{"compound": "hcp Hf", "space_group": "#194", "method": "DFT-PBEsol", "mean atomic volume [Å³/atom]": 21.5, "observed": "volume = 22.38 Å³/atom (diffraction)"}
{"compound": "CePtSn", "space_group": "Cmc21", "method": "DFT-r2SCAN", "mass per unit volume [g cm⁻³]": 10.51, "energy above the convex hull of competing phases [meV/atom]": 53, "E_coh [eV per atom]": 5.37, "density of states at the Fermi level [per eV per atom]": 0.52}